Within r2SCAN+rVV10, P4₁2₁2 SiO₂(001) with a P4₃2₁2 ZnP₂(001) overlayer is found to have a shortest distance across of 1.95 Å and an interface dipole of -2.21 eV.
Within hybrid DFT (HSE06), a CuRb₄Si₂O₇(1 0 1̄) slab (space group P1̄) (top layer Rb, then Rb and 2 O, from the bulk band edges) is found to have a surface electron affinity of 0.47 eV.
A vacancy on the arsenic sublattice in CuPt-ordered Ga₂AsP was studied in hybrid DFT (HSE06) (remark: further charges may be stable), where its transition level above valence band (-2/-3) equals 1.74 eV and its transition level below conduction band (-2/-3) equals 0.12 eV.
Within r2SCAN + spin-orbit coupling, In₂LaCsCl₆ (space group R3) is found to have a valence spin splitting of 11 meV and a conduction spin splitting of 30 meV.
Within hybrid DFT (HSE06), Ti₂₀Se₁₉ (space group P1) is found to have a sizes of the largest moments within atomic spheres (Ti) of 1.08 μB.
CdSbS₂Br (space group C2/m) (absolute temperature 300 K) was studied in r2SCAN+rVV10, where its lattice thermal conductivity equals 1.0 W/(m K), its isotopically pure lattice thermal conductivity equals 1.0 W/(m K), its lattice thermal conductivity in 100 nm grains equals 0.89 W/(m K), its lattice thermal diffusivity equals 0.65 mm²/s, its isochoric heat capacity equals 1.60 MJ/(m³ K) and its heat capacity weighted anharmonic linewidth percent of frequency equals 6.3.
Y6Si2PSe3 (space group C2/m) was studied in DFT (r2SCAN), where its bulk modulus equals 76 GPa.
Ni₂La₃Si₃ (space group Cmcm) was studied in DFT (r2SCAN), where its volume equals 21.9 Å³ per atom.
Sr2Ca2Si3GeN4 (space group Pm) was studied in DFT (PBEsol), where its volume equals 16.0 Å³ per atom.
Within DFT (r2SCAN), Al₂ZnPd₃ (space group P4/mmm) is found to have a plasma frequency of 7.46 eV, a rms Fermi velocity of 9.71 ×10⁵ m/s, a resistivity times mean free path of 8.83 ×10⁻¹⁶ Ω m², a lowest plasma frequency of 7.36 eV, a highest plasma frequency of 7.66 eV and a resistivity times mean free path along best axis of 8.64 ×10⁻¹⁶ Ω m².
Within r2SCAN+rVV10 with HSE06 band edges, a vacancy on the oxygen sublattice in C₄H₈Li₂O₈ (space group P1̄) (2i, frac. coords. 0.47 0.02 0.72, atomic μ fixed by the host's decomposition phases) (remark: further charges may be stable) is found to have a formation energy with Fermi level at valence band top (charge +2) of -0.90 eV, a formation energy with Fermi level at valence band top (charge +1) of -0.50 eV and a formation energy with Fermi level at valence band top (charge 0) of 0.30 eV.
Within DFT (r2SCAN), CdCs₄F₆ (space group R3̄c) is found to have an energy above hull of 10 meV/atom, a cohesive energy of 3.62 eV/atom and a density of 4.90 g/cm³.
Ga₉Ir₂Ca (space group P6/mmm) was studied in DFT (r2SCAN), where its states at Fermi level with spin-orbit coupling equals 0.15 per eV per atom.
Zr₄CN (space group Cmmm) ((010) biaxial strain, ε = +1%) was studied in TM, where its density of states within about 0.2 eV of the Fermi level equals 0.595 states/eV per atom and its mean in-plane stress, positive in tension equals 3.557 GPa.
Within WC, K2AgYI6 (space group R3) is found to have a computed smallest direct gap of 2.704 eV.
thiospinel zinc thiochromite was studied in hybrid DFT (HSE06), where its computed least direct gap equals 1.81 eV.
Within DFT (r2SCAN), Ru₃Co (space group P3̄m1) (remark: the magnetic order is undecided) is found to have a largest atomic moment of 1.94 μB, a magnetisation of 0.38 T, a size of the spin polarisation at Fermi level of 16 % and a lead of parallel spins over the best other order of 3 meV per magnetic atom.
diindium trisulfide (space group Cmc2₁) was studied in r2SCAN+rVV10, where its elastic constant (C11) equals 97.5 GPa, its elastic constant (C12) equals 24.9 GPa, its elastic constant (C13) equals 39.3 GPa, its elastic constant (C22) equals 41.6 GPa, its elastic constant (C23) equals 12.5 GPa and its elastic constant (C33) equals 123 GPa.
tetra-auricupride (CuAu) (uniaxially strained by -2.4% along [001]) was studied in N12, where its volume equals 14.5 Å³ per atom. In experiments on unstrained CuAu (P4/mmm), the volume is 14.39 Å³/atom (diffraction).
orthorhombic platinum monosilicide (space group Pnma) was studied in B3LYP, where its formation energy equals -0.63 eV per atom. As measured, it has a formation enthalpy of -120 kJ/mol (298.15 K).
BaMgRuGa2 (space group P4/mmm) was studied in DFT (r2SCAN), where its reflectance (450 nm) equals 44 %, its reflectance (550 nm) equals 40 %, its reflectance (633 nm) equals 38 % and its reflectance (650 nm) equals 38 %.
Ir₃Ru (space group Cmmm) was studied in hybrid DFT (HSE06), where its density of states within about 0.2 eV of the Fermi level equals 0.691 states/eV per atom and its mean Fermi velocity equals 8.140 10⁵ m/s.
Within r2SCAN+U+rVV10, CoSiF₆·6H₂O (space group P1̄) is found to have an elastic constant (C11) of 26.2 GPa, an elastic constant (C12) of 13.6 GPa, an elastic constant (C13) of 13.8 GPa, an elastic constant (C22) of 28.5 GPa, an elastic constant (C23) of 13.6 GPa and an elastic constant (C33) of 30.7 GPa.
Co2Si on ZnSe(001) was studied in r2SCAN with HSE06 band edges (remark: this method failed a lab check: a barrier's change between two contacts on one III–V crystal; this method failed a lab check: a barrier's change between two nitrides or other such compounds on Si or Ge), where its electron barrier equals 1.43 eV and its hole barrier equals 0.861 eV.
Within DFT (r2SCAN), TaFe4Ni15 (space group P4/mmm) is found to have a states at the Fermi level per eV per atom of its element (Ta 5d) of 0.24, a states at the Fermi level per eV per atom of its element (Fe 3d) of 0.28 and a states at the Fermi level per eV per atom of its element (Ni 3d) of 0.58.
Within DFT (r2SCAN), interstitial carbon (Cᵢ) diffusion in tetragonal strontium titanium trioxide (4+ charge state) is found to have a migration barrier (in all three dimensions) of 2.12 eV.
Ir₂Ru₃Ca₂B₄ (space group Fmmm) was studied in DFT (r2SCAN), where its colour CIELAB (L*) equals 69, its colour CIELAB (a*) equals 7, its colour CIELAB (b*) equals 3 and its colour CIELAB (C*) equals 8.
BaZnBO₃F (space group P6̄) was studied in DFT (r2SCAN), where its electrons per atom (filled shells, O 2p) equals 5.2, its band centre from the valence band top (filled shells, O 2p) equals -2.62 eV, its electrons per atom (filled shells, F 2p) equals 5.8 and its band centre from the valence band top (filled shells, F 2p) equals -3.44 eV.
Within HSE06 + spin-orbit coupling, conduction electrons in AlGaCu₂O₄ (space group P3̄m1) is found to have a Seebeck coefficient at 600 K (doping 1e+18 per cm³) of -509 μV/K, a Seebeck coefficient at 600 K (doping 1e+19 per cm³) of -313 μV/K and a Seebeck coefficient at 600 K (doping 1e+20 per cm³) of -135 μV/K.
Within r2SCAN with HSE06 band edges, C on O's site in Y3O4Br (space group Cmcm) (site 8f at 0 0.27 0.09) (remark: further charges may be stable) is found to have a unpaired electrons (charge +4) of 0.00, a unpaired electrons (charge +3) of 1, a unpaired electrons (charge +2) of 2, a unpaired electrons (charge +1) of 1, a unpaired electrons (charge 0) of 2 and a unpaired electrons (charge -1) of 1.
Within DFT (r2SCAN), a self-trapped hole (STH) in LuGG garnet is found to have a trapping energy of 0.48 eV, a level above valence band of 1.89 eV and a distortion energy of 1.41 eV.
Within Boltzmann equation in the hybrid HSE06, CuInSeS (space group I212121) is found to have a share of the lattice thermal conductivity that is tunnelling between modes at 300 K by the Boltzmann equation in HSE06 of 1.92 %, a ratio of the best direction's lattice thermal conductivity to the worst's at 300 K by the Boltzmann equation in HSE06 of 1.06, a lattice thermal conductivity in its worst direction at 300 K by the Boltzmann equation in HSE06 of 5.46 W/(m K), a mean width of the phonons, as a share of their frequency, at 300 K by the Boltzmann equation in HSE06 of 2.91 % and a mean lattice thermal conductivity in HSE06 at 300 K of 5.59 W/(m K).